## VN (fcc metal lattice, Fm-3m, 8 atoms per cell, 298 K)
Lab-measured results
conventional cell volume: 70.75 Å³

## CdCl2 (R-3m, hexagonal axes, Z = 3, diffraction)
Lab-measured results
conventional cell volume: 224.5 Å³

## YP3O9 (R-3, hexagonal axes, 312 atoms per cell, diffraction)
Lab-measured results
conventional cell volume: 4662 Å³

## RbLi6B2O6F (Pnma, 64 atoms per cell, 296 K, diffraction)
Lab-measured results
conventional cell volume: 682.3 Å³